| crystal | space group | functional | remark | result | experiment |
|---|---|---|---|---|---|
| Ca7Mg(O2)8 | P1 | r2SCAN0 | - | calculated least direct gap 6.65 eV; density 3.25 g/cm³; energy above competing phases 78 meV/atom | - |
| TbEr3Br6 | P2/m | HSE06 | 4f levels left out | calculated least direct gap 1.31 eV | - |
| C15H14BrNO2 | No. 2 | HSE06 | - | calculated least direct gap 4.43 eV; calculated band gap with spin-orbit coupling 4.10 eV | - |
| CdGa2I6 | No. 146 | HSE06 | - | calculated least direct gap 3.09 eV; calculated band gap with spin-orbit coupling 2.43 eV; calculated least direct gap with spin-orbit coupling 2.88 eV | - |
| Cs2Sc2Te6Zr | No. 12 | HSE06 | - | calculated least direct gap 1.53 eV; calculated band gap with spin-orbit coupling 0.69 eV; calculated least direct gap with spin-orbit coupling 1.19 eV | - |
| C7H7ClO2S | No. 14 | r2SCAN+rVV10 | - | calculated least direct gap 3.95 eV | - |
| Cs2PbTeSe | P21/m | r2SCAN+rVV10 | - | calculated least direct gap 1.57 eV; calculated band gap with spin-orbit coupling 1.15 eV | - |
| delafossite CrCuO2 | - | r2SCANh | - | calculated least direct gap 3.15 eV | smallest direct gap 3.24 eV (powder, 295 K, diffuse reflectance) |
| Sr2Co2O5 | P1 | HSE06 | - | calculated least direct gap 2.06 eV | - |
| InNd4S9Sb | No. 96 | HSE06+D3 | 4f levels left out | calculated least direct gap 3.04 eV | - |
| Sr2MoO5 | Pnma | r2SCAN | - | calculated least direct gap 2.58 eV | - |
| As2CdMgZn | No. 156 | HSE06 | - | calculated least direct gap 0.91 eV | - |